First-principles data

r2SCAN+rVV10 gives La4As3S (Cmmm) a formation energy of -2.02 eV per atom.
r2SCAN+rVV10 predicts that Ca2 Na3 Nb1 Se6 (No. 12) has an electron mass (at 2° from a) of 0.96 m_e, an electron mass (along b) of 1.0 m_e and an electron mass (at 2° from the normal to the ab plane) of 1.6 m_e.
r2SCAN meta-GGA gives Ba1 Ir1 Ni1 (No. 74) a density of 11.18 g/cm³, an energy above competing phases of 185 meV/atom, a cohesive energy of 4.63 eV/atom and a states at Fermi level of 0.53 per eV per atom.
HSE06 hybrid DFT gives the C<sub>Ga</sub>–As<sub>N</sub> pair in wurtzite GaN (No. 186) (remark: As_N–C_Ga can rearrange into a lower defect) a binding energy (positive if they attract) (As_N(+1) + C_Ga(+2) → As_N–C_Ga(+3)) of 1.79 eV.
r2SCAN with spin–orbit coupling predicts that Cl6 Rb1 Sb1 (No. 15) has a valence spin splitting of 0.00 meV, a valence spin splitting coefficient α of 0.00 eV Å, a conduction spin splitting of 0.00 meV and a conduction spin splitting coefficient α of 0.00 eV Å.
r2SCAN meta-GGA gives Ag1 F3 (No. 178) an electron effective mass of 1.60 electron masses.
r2SCAN meta-GGA predicts that Ir1 Ru5 W2 (No. 38) has a density of states within about 0.2 eV of the Fermi level of 0.812 states/eV per atom, a shear modulus (Hill average) of 196.9 GPa, a Young's modulus (Hill average) of 495.8 GPa, a Poisson's ratio (Hill average) of 0.259, a longitudinal speed of sound in a polycrystal of 6.213 km/s and a transverse speed of sound in a polycrystal of 3.543 km/s.
r2SCAN meta-GGA predicts that SrAg2As2 (I4/mmm) has a permittivity at 633 nm (ε1) of -0.35 and a permittivity at 633 nm (ε2) of 13.
r2SCAN+rVV10 gives Ca2 S4 Sn1 (No. 65) a volume of 24.9 Å³ per atom.
r2SCAN meta-GGA gives La4YCu (Cmcm) a volume of 32.8 Å³ per atom.
r2SCAN meta-GGA predicts that VGe2 (P6222) (+1% biaxial strain in the (0001) plane) has a volume of 14.6 Å³ per atom.
r2SCAN+U+rVV10 gives Cl7 Fe2 K2 (No. 12) (remark: elastically unstable) a density of 2.11 g/cm³.
r2SCANh predicts that SnO(SO4) (C2/c) has a theoretical least direct gap of 4.83 eV, a theoretical band gap with spin-orbit coupling of 4.79 eV, a density of 4.18 g/cm³ and an energy above competing phases of 23 meV/atom.
r2SCAN meta-GGA gives Li2ReS3 (R-3c) a formation energy of -0.86 eV per atom.
r2SCAN meta-GGA predicts that HfCo8Zn3 (P3m1) has a site moments (Hf) of -0.33 μB.
HSE06 hybrid DFT predicts that Ag3 Ba2 Te4 (No. 64) has a theoretical band gap of 0.00 eV.
r2SCAN meta-GGA predicts that NbO-type MoN has a theoretical band gap of 0.00 eV. As measured, MoN (P63mc) has a band gap of 0 eV (a metal, no gap).
r2SCAN meta-GGA predicts that N8 Ti7 W1 (No. 225) has a colour CIELAB (L*) of 92, a colour CIELAB (a*) of -3, a colour CIELAB (b*) of 24 and a colour CIELAB (C*) of 24.
r2SCAN meta-GGA gives Co3 La1 Si2 (No. 191) a width of hyperbolic range of 0.00 eV and a mean interband ε2 from 800 to 2500 nm of 34.
r2SCAN meta-GGA predicts that Ta2Au2Ge (P1) has a density of 15.90 g/cm³, an energy above competing phases of 78 meV/atom, a cohesive energy of 5.49 eV/atom and a states at Fermi level of 0.39 per eV per atom.
r2SCAN meta-GGA predicts that amorphous Ni<sub>0.64</sub>Zr<sub>0.19</sub>Ti<sub>0.17</sub> (remark: a learned potential made the glass; some cells are partly ordered) has a harmonic heat capacity (100 K) of 0.239 J/(g K), a harmonic heat capacity (150 K) of 0.309 J/(g K), a harmonic heat capacity (200 K) of 0.342 J/(g K), a harmonic heat capacity (250 K) of 0.360 J/(g K), a harmonic heat capacity (300 K) of 0.370 J/(g K) and a harmonic heat capacity (400 K) of 0.381 J/(g K).
PBEsol0+SOC predicts that Cd2 Cs1 P2 Rb1 (No. 99) (-1.6% (001) biaxial strain) has a lowest optical phonon at the zone centre (negative if imaginary) of 64.24 cm⁻¹.
r2SCAN meta-GGA gives B3 Ga2 Li2 O9 Rb1 (No. 13) an energy above hull of 4 meV/atom, a cohesive energy of 5.57 eV/atom and a density of 3.48 g/cm³.
r2SCAN+rVV10 gives Cr2 P1 Se6 (No. 162) a bulk modulus of 44 GPa.
r2SCAN meta-GGA gives Ga1 Ni1 Rh1 V1 (No. 119) a permittivity at 633 nm (ε1) of 14 and a permittivity at 633 nm (ε2) of 29.
r2SCAN meta-GGA gives Cu1 Mg5 Ni4 (No. 123) a magnetic moment of 0.00 μB per atom.
r2SCAN meta-GGA predicts that Be1 Co3 Si4 U2 (No. 115) has a states at Fermi level with spin-orbit coupling of 0.71 per eV per atom.
r2SCAN meta-GGA predicts that Ge4 Sr3 (No. 71) has a formation energy of -0.61 eV per atom.
r2SCAN meta-GGA gives N4 P2 Zn1 (No. 148) an elastic constant (C15) of 2.2 GPa.
HSE06 hybrid DFT predicts that Ag1 Hg2 (No. 194) has a theoretical band gap of 0.00 eV.
r2SCAN with spin–orbit coupling predicts that holes in Ag1 In1 O8 S2 (No. 12) (remark: The holes are so heavy that they may hop rather than move in bands, which the calculation assumes) has a Seebeck coefficient at 300 K (doping 1e+18 per cm³) of 783 μV/K, a Seebeck coefficient at 300 K (doping 1e+19 per cm³) of 585 μV/K, a Seebeck coefficient at 300 K (doping 1e+20 per cm³) of 386 μV/K and a Seebeck coefficient at 300 K (doping 1e+21 per cm³) of 186 μV/K.
PBEsol+U gives anti-CdI2-type Ti<sub>2</sub>O (No. 164) (+2% uniaxial deformation along [1-100]) a density of states within about 0.2 eV of the Fermi level of 0.369 states/eV per atom, a mean Fermi velocity of 3.821 10⁵ m/s, an energy relative to the unstrained cell of 4.018 meV/atom and a uniaxial stress, positive in tension of 5.347 GPa.